First-principles data

## Ba2BiScO5 [I4mm, no. 107], temperature: 300
PET-MAD, anharmonic (SCPH), at 300 K, on a structure that the potential relaxed and DFT didn't results
volume at 300 K from SCPH with a machine-learned potential: 17.11 Å^3/atom
vibrational entropy at 300 K from SCPH with a machine-learning potential: 252.9 J/(mol K)

## Rb3AuGe4 [Pmmn, no. 59], temperature: 300
PET-OMAD, anharmonic (SCPH), at 300 K, on a structure that the potential relaxed and DFT didn't results
volume at 300 K from SCPH with a machine-learned potential: 33.05 Å^3/atom
vibrational entropy at 300 K from SCPH with a machine-learning potential: 384.0 J/(mol K)
experiment: volume = 32.68 Å³/atom (diffraction)